Calculations on PbCPH6Cl3 in #6 with r2SCAN+SOC yield a valence spin splitting of 26 meV, a valence spin splitting coefficient α of 0.66 eV Å, a conduction spin splitting of 230 meV and a conduction spin splitting coefficient α of 1.9 eV Å. With r2SCAN, we obtain for Ni3AgCu2Sb2 in #160 a density of 9.421 g/cm³, a mean distance to the nearest neighbour of 2.557 Å, a lattice constant a of 4.267 Å, a lattice constant c of 21.95 Å and a mean distance from the Sb site to its 14 nearest neighbours of 2.836 Å. Calculations on Sc3CrS6 in R-3 with r2SCAN yield a mean spins with what they induce (Cr) of 3 μB. Calculations on the (001) surface of Ba6O5F in C2/m (ending in half a plane of Ba over O2F) with r2SCAN yield a work function of 2.72 eV. Calculations on Nb4Ru5In in P4/mmm with r2SCAN yield an absorption of a small sphere in water (400 to 700 nm) of 7.3 μm²/μm³ and an absorption of a small sphere in water (700 to 1350 nm) of 4.5 μm²/μm³. In the lab, Tl2Hg3Se4 (C2/c) shows an optical gap of 1.57 eV (at an unstated temperature). With G0W0 with spin-orbit coupling, we obtain for Tl2Hg3Se4 in #15 a calculated band gap of 1.92 eV. With PBEsol, we obtain for BaPd2Ga in #166 (-0.5% biaxial strain in the (0001) plane) a volume of 22.9 Å³/atom. Calculations on Nb3CrC4 in #221 with PBEsol yield a lowest optical phonon at the zone centre (negative if imaginary) of 178.9 cm⁻¹.